PBEsol, quasi-harmonic to first order predicts that ScRu2Si2 [No. 139] has an αL (directional mean, 300 K, PBEsol) of 6.9 ×10⁻⁶ K⁻¹, a mean linear CTE (300–1000 K, PBEsol) of 7.6 ×10⁻⁶ K⁻¹, a PBEsol Grüneisen parameter γ at 300 K of 1.51 and an isochoric thermal pressure coefficient at 300 K calculated with the PBEsol functional of 3.58 MPa/K.
r2SCAN, of the electrons alone, at long wavelengths predicts that Tl2Te2Se [No. 62] has an optical refractive index of 3.615 and a refractive index anisotropy (Δn) of 0.663.
r²SCAN gives ThRuSi2 [No. 63] a V/N of 18.7 Å³ per atom.
r²SCAN gives MgCN2 [No. 166] a mass density of 2.46 g/cc, an energy above the convex hull of competing phases of -317 meV per atom and an atomisation energy per atom of 5.48 eV/atom.
GGA-PBEsol gives B1 PbS (starting from the Pmmn structure) a mass density of 7.749 g/cc, a mean nearest-neighbour distance of 2.949 Å, an a-axis length of 5.897 Å and a d_min(Pb–any atom) of 2.949 Å. When it is measured, the density is 7500 kg/m³ (cubic, 299 K) and a = 5.936 Å (halite, 298 K).
r²SCAN predicts that GeClF3 [R3m] has a mass density of 2.52 g/cc and an energy above the convex hull of competing phases of 16 meV per atom.
GGA-PBE predicts that Cr2F5 [No. 2] has a magnetic moment per atom of 0.00 μ_B/atom.
r²SCAN gives Ba2Mg17 [No. 166] a mass density of 2.26 g/cc, an energy above the convex hull of competing phases of -7 meV per atom, an atomisation energy per atom of 1.81 eV/atom and a N(EF) of 0.51 per eV per atom.
r²SCAN gives Th2Cu2ZnGe [P-6m2] a formation energy of -0.41 eV/atom.
GGA-PBEsol gives c-BN a harmonic mean of the directional hole effective masses of 0.518 mₑ, a GH of 388.2 GPa, an E_Hill of 872.0 GPa, an elastic modulus C11 of 792.2 GPa and an elastic modulus C12 of 182.3 GPa. As measured, it has a shear modulus of 399 GPa (zincblende, single crystal, Brillouin scattering), a Young's modulus of 850 GPa (cubic, polycrystal, bulk, 100 nm indent depth, nanoindentation), a C11 of 820 GPa and a C12 of 190 GPa (cubic (c-BN)).
r²SCAN predicts that LiAg2PO4 [I-4] has a magnetic moment per atom of 0.00 μ_B/atom.
r2SCAN+rVV10 gives Mo2Se3S [P3m1] a mass density of 6.39 g/cc, an energy above the convex hull of competing phases of 6 meV per atom and an atomisation energy per atom of 4.67 eV/atom.
r²SCAN gives MnFe2B4 [Immm] a magnetic moment per atom of 0.00 μ_B/atom.
GGA-PBEsol gives rocksalt SrS [No. 225] a GH of 34.62 GPa, an E_Hill of 85.38 GPa, an elastic modulus C11 of 123.1 GPa, an elastic modulus C12 of 18.38 GPa, an elastic modulus C44 of 26.09 GPa and a Poisson's ratio (Hill) of 0.233.
HSE06@PBE predicts that RbCl [No. 225] (in the KCl lattice) has a calculated band gap of 6.82 eV. As measured, unstrained RbCl (Fm-3m) has a band gap of 8.3 eV.
MACE-MPA-0 (machine-learned potential) gives PtIrSi2 [No. 31] (remark: without LO-TO splitting) a top zone-centre optical mode of 407 cm^-1.